At the HSE06 + spin-orbit coupling level, the AlGaSb (31.25% Al)/AlSb interface, (001) orientation, at the in-plane lattice constant of GaSb shows an electron barrier from the first layer into the second of 0.163 eV, a hole barrier from the first layer into the second of 0.309 eV, a theoretical first layer's gap of 0.984 eV and a theoretical second layer's gap of 1.46 eV.

At the r²SCAN level, Ru2WO6 (space group C2/m, #12) shows a formation energy of -1.55 eV/atom.

At the HSE level, Al3PSb2 (space group I-4m2, #119) ((001) plane strained biaxially by -4.5%, remaining dimensions unchanged) shows a theoretical band gap of 1.26 eV.

At the vdW-DF-C09 level, ZrPdAuIn (space group F-43m, #216) (-2% biaxial strain parallel to (111)) shows a density of states within about 0.2 eV of the Fermi level of 0.435 states/eV per atom and a mean Fermi velocity of 5.786 10⁵ m/s.

According to r²SCAN, Bi3RuNb12O36 (space group Pm, #6) (remark: the magnetic order is undecided) has a net magnetic moment of 0.10 μB/atom.

At the TASK level, MgYCuP2 (space group P3m1, #156) shows a hole mass (harmonic mean over directions) of 0.308 m_e.

At the DD-RSH-CAM level, F vacancy in CaF2 (space group Fm-3m) shows an emission width at 300 K (hole capture at charge 0) of 0.83 eV.

At the HSE06 + spin-orbit coupling level, p-type carriers in Sr4Nb2O9 (space group P6_3/m, #176) shows a Seebeck coefficient at 900 K (doping 1e+18 per cm³) of 827 μV/K, a Seebeck coefficient at 900 K (doping 1e+19 per cm³) of 628 μV/K, a Seebeck coefficient at 900 K (doping 1e+20 per cm³) of 430 μV/K and a Seebeck coefficient at 900 K (doping 1e+21 per cm³) of 231 μV/K.

At the r2SCAN+rVV10 level, Rb5PuO4 (space group P-1, #2) shows a net magnetic moment of 0.00 μB/atom.

At the r²SCAN level, BaTiN2 (space group I-42d, #122) (under 10 GPa) shows a change in volume of -8.390 %.

At the LC-ωPBE level, Ba3Bi2As4 (space group C2/c, #15) (lattice parameters set to Ba3Bi2P4 values) (remark: doubtful: the k-points may have missed a band edge, or a crossing of bands) shows a theoretical smallest direct gap of 4.577 eV.

At the r2SCAN with HSE06 band edges level, a N_i center in BaHfN2 (space group P4/nmm, #129) (remark: further charges may be stable) shows a zero phonon line (electron capture at charge +1) of 1.18 eV, a relaxation energy (electron capture at charge +1) of 0.55 eV, a mean phonon energy (electron capture at charge +1) of 89 meV, an emission peak if radiative (electron capture at charge +1) of 0.63 eV and an emission width at 300 K (electron capture at charge +1) of 0.54 eV.

According to r²SCAN, Ba2Ga2O5 (space group Imma, #74) has a field gradient Vzz (Ba) of 10.9 ×10²¹ V/m², a field gradient's asymmetry (Ba) of 0.35, a quadrupole coupling size (Ba) of 62.3 MHz and a highest NQR line (Ba) of 31.7 MHz.

At the r2SCAN+rVV10 level, amorphous Ta74Si26 oxide (remark: a learned potential made the glass; this method failed its lab check; its conductivities tend to be low) shows a Allen-Feldman thermal conductivity at 300 K of 0.588 W/(m K) and a thermal diffusivity at 300 K of 0.304 mm²/s.

According to r²SCAN, Pd3Zn4 (space group Immm, #71) has an interband ε2 (3 eV) of 7.5 and an interband ε2 (5 eV) of 6.6.

At the r2SCAN+U level, Mg4NiO5 (space group C2/m, #12) shows a rms displacement at 298 K (O, a) of 0.063 Å, a rms displacement at 298 K (O, b) of 0.063 Å and a rms displacement at 298 K (O, c) of 0.063 Å.

At the r²SCAN level, La6Sn3O2 (space group I4/mmm, #139) shows a plasma energy (a) of 2.6 eV and a plasma energy (c) of 1.0 eV.

According to r²SCAN, PdRuF6 (space group R-3, #148) has a shear modulus of 21.5 GPa, a Young's modulus of 54.1 GPa, a Poisson ratio of 0.26, a density of 5.09 g/cm³, a hydrostatic bulk modulus of 35.8 GPa and a universal anisotropy index of 3.5.

At the r2SCAN+rVV10 level, Cu2MoBr6 (space group R-3, #148) shows a density of 5.084 g/cm³, a mean distance to the nearest neighbour of 2.370 Å, a lattice constant a of 6.565 Å, a lattice constant c of 18.44 Å and a mean distance from the Br site to its 2 nearest neighbours of 2.457 Å.

According to r2SCAN+rVV10 shifted to the HSE06 gap, BiGa2AlSe6 (space group C2/c, #15) has a refractive index at long wavelengths of 2.65, an electronic permittivity of 7.04, a refractive index at 589 nm of 2.94, a birefringence at long wavelengths of 0.240, a birefringence at 589 nm of 0.392 and an onset of direct absorption at 1 per μm of 2.37 eV.

According to r²SCAN, Fe2InGa3Se8 (space group C2, #5) ((001)-layered antiferromagnetic order) (remark: doubtful: it includes the strain energy of another functional's geometry) has an energy relative to the ferromagnetic start of 0.07 meV per Fe atom.

According to r2SCAN+rVV10, GaSn3S7 (space group R-3, #148) has a net magnetic moment of 0.00 μB/atom.

At the r²SCAN level, PdBe12 (space group I4/mmm, #139) shows an absorption of a small sphere in water (400 to 700 nm) of 11 μm²/μm³ and an absorption of a small sphere in water (700 to 1350 nm) of 5.8 μm²/μm³.

According to r2SCAN+U, cerium zirconate pyrochlore has an electrons per atom (filled shells, O 2p) of 4.9 and a band centre from the valence band top (filled shells, O 2p) of -4.29 eV.

According to r2SCAN+rVV10, the 119Sn Mössbauer spectrum of BaSnS3 (space group Cmcm) has an isomer shift against CaSnO3 or SnO2 (Sn) of 1.17 mm/s, a quadrupole splitting (Sn) of -0.17 mm/s, a field gradient Vzz (Sn) of 1.95 ×10²¹ V/m² and a field gradient's asymmetry (Sn) of 0.50.

At the HSE level, Fe2PoBr8 (space group C2/m, #12) shows a theoretical least direct gap of 2.28 eV and a theoretical band gap with spin-orbit coupling of 1.40 eV.

According to GGA-PBEsol, PdCu2In (space group P4/mmm) has a bulk modulus of 148 GPa.

According to r2SCAN with HSE06 band edges, crystalline Sr deposited on a-HfO2 (remark: a learned potential made the glass; doubtful) has a hole barrier of 4.712 eV.

In experiments on IrS2 (Pnma), the band gap is 0.9 eV (powder, 300 K, optical absorption) and the optical gap is 0.9 eV (298 K). According to GW (G0W0 from r2SCAN), IrS2 (iridium disulfide) (space group Pnma, #62) has a theoretical least direct gap of 1.12 eV, a quasiparticle weight at valence top of 0.75, a quasiparticle weight at conduction bottom of 0.76, a theoretical band gap with spin-orbit coupling of 1.01 eV and a theoretical least direct gap with spin-orbit coupling of 1.11 eV.

According to r²SCAN, the (10-10) facet of Y10NiAl3 (space group P6_3/mmc, #194) (top layer Y, then 2 Al) has a work function of 3.48 eV.

According to r2SCAN + spin-orbit coupling, conduction electrons in Sr3Cu2Sc2O5S2 (space group I4/mmm, #139) has a Seebeck coefficient at 300 K (doping 1e+18 per cm³) of -381 μV/K, a Seebeck coefficient at 300 K (doping 1e+19 per cm³) of -193 μV/K and a Seebeck coefficient at 300 K (doping 1e+20 per cm³) of -61 μV/K.

According to r2SCAN+rVV10, ScIBr2 (space group C2/m, #12) has a density of 4.15 g/cm³, an energy above competing phases of 5 meV/atom and a cohesive energy of 3.91 eV/atom.